Crystal	Space group	Case	Functional	Remark	Result	measured
Ga$_{2}$IrLa$_{6}$	Amm2	-	r²SCAN	-	distance to the convex hull 29 meV per atom; cohesive energy of the solid 4.58 eV/atom; Fermi-level density of states 0.75 per eV per atom; bare linear specific-heat coefficient γ$_{b}$ 15.93 mJ/(mol K²); mass density 7.33 g/cm³; ΔE$_{f}$ with SOC -0.535 eV/atom	-
MnCuCaTe$_{3}$	P2$_{1}$/m	-	r2SCAN+rVV10	-	phonon contribution to the entropy (T = 50 K) 42.6 J/(mol K); phonon contribution to the entropy (T = 100 K) 109.2 J/(mol K); phonon contribution to the entropy (T = 200 K) 199.8 J/(mol K); phonon contribution to the entropy (T = 298 K) 257.4 J/(mol K); phonon contribution to the entropy (T = 600 K) 360.0 J/(mol K); phonon contribution to the entropy (T = 1000 K) 436.2 J/(mol K)	-
NaCuTeSe3	P21/m	-	r2SCAN+rVV10	-	distance to the convex hull 74 meV per atom; cohesive energy of the solid 3.02 eV/atom; Fermi-level density of states 0.12 per eV per atom; bare linear specific-heat coefficient γ$_{b}$ 1.68 mJ/(mol K²); mass density 5.24 g/cm³; ΔE$_{f}$ with SOC -0.367 eV/atom	-
Mo$_{3}$Bi$_{10}$O$_{24}$	C2	-	r²SCAN	-	phonon contribution to the entropy (T = 50 K) 148 J/(mol K); phonon contribution to the entropy (T = 100 K) 370 J/(mol K); phonon contribution to the entropy (T = 200 K) 736 J/(mol K); phonon contribution to the entropy (T = 298 K) 1014 J/(mol K); phonon contribution to the entropy (T = 600 K) 1587 J/(mol K); phonon contribution to the entropy (T = 1000 K) 2039 J/(mol K)	-
Ru$_{2}$Sb$_{3}$Te	Pm	-	r²SCAN	-	distance to the convex hull 58 meV per atom; cohesive energy of the solid 4.02 eV/atom; Fermi-level density of states 0.19 per eV per atom; bare linear specific-heat coefficient γ$_{b}$ 2.70 mJ/(mol K²); mass density 8.72 g/cm³; ΔE$_{f}$ with SOC -0.269 eV/atom	-
ordered Sc$_{0.5}$In$_{0.5}$N	P4/nmm	-	PET-OMAD-S (machine-learned potential)	-	entropy at 298.15 K 39.90 J/(mol K)	-
VSe$_{2}$	R3m	-	PBEsol+DMFT	-	Sommerfeld coefficient 14.325 mJ/(mol K²)	-
pyrochlore Mn$_{2}$Lu$_{2}$O$_{7}$	-	-	r2SCAN+U	-	C$_{V}$,m at 50 K 30 J/(mol K); C$_{V}$,m at 100 K 75 J/(mol K); C$_{V}$,m at 200 K 156 J/(mol K); C$_{V}$,m at 298 K 204 J/(mol K); C$_{V}$,m at 600 K 253 J/(mol K); C$_{V}$,m at 1000 K 266 J/(mol K)	-
B2 AlRh	Pm$\bar{3}$m	under biaxial strain of -1.5% in the (001) plane	PBEsol+DMFT	-	Sommerfeld coefficient 1.880 mJ/(mol K²)	-
Zn$_{5}$AuCu	Imma	-	r²SCAN	-	distance to the convex hull 50 meV per atom; cohesive energy of the solid 2.20 eV/atom; Fermi-level density of states 0.21 per eV per atom; bare linear specific-heat coefficient γ$_{b}$ 3.50 mJ/(mol K²); mass density 9.36 g/cm³; ΔE$_{f}$ with SOC -0.108 eV/atom	-
TiNi2P2	P-3m1	-	r²SCAN	-	distance to the convex hull 15 meV per atom; cohesive energy of the solid 5.02 eV/atom; Fermi-level density of states 0.55 per eV per atom; bare linear specific-heat coefficient γ$_{b}$ 6.55 mJ/(mol K²); mass density 5.70 g/cm³	-
Pd$_{2}$CoFeP$_{2}$	P$\bar{4}$m2	-	r²SCAN	-	distance to the convex hull 19 meV per atom; cohesive energy of the solid 4.53 eV/atom; Fermi-level density of states 0.50 per eV per atom; bare linear specific-heat coefficient γ$_{b}$ 7.14 mJ/(mol K²); mass density 8.61 g/cm³	-
AlB2-type CrB2	P6/mmm	+1.5% shear strain between [1-100] and [11-20]	PBEsol+DMFT	-	Sommerfeld coefficient 18.141 mJ/(mol K²)	CrB2 (P6/mmm): Sommerfeld coefficient = 12.99 mJ/(mol K²) (at a low temperature, from the heat capacity, on a single crystal)
amorphous Hf–Al–Si–O (18.3 at.% Hf, 10.9 at.% Al, 6 at.% Si and 64.9 at.% O)	-	-	r2SCAN+rVV10	a learned potential made the glass	vibrational entropy at 300 K 2.06 k_B per atom; zero-point energy (ZPE) 80.8 meV per atom	-
TiCu$_{2}$Na$_{2}$Te$_{4}$	C2/m	-	r2SCAN+rVV10	-	distance to the convex hull 23 meV per atom; cohesive energy of the solid 3.50 eV/atom; Fermi-level density of states 0.14 per eV per atom; bare linear specific-heat coefficient γ$_{b}$ 2.88 mJ/(mol K²); mass density 5.57 g/cm³; ΔE$_{f}$ with SOC -0.663 eV/atom	-
AlNiP	F$\bar{4}$3m	-	PBEsol+DMFT	-	Sommerfeld coefficient 1.305 mJ/(mol K²)	-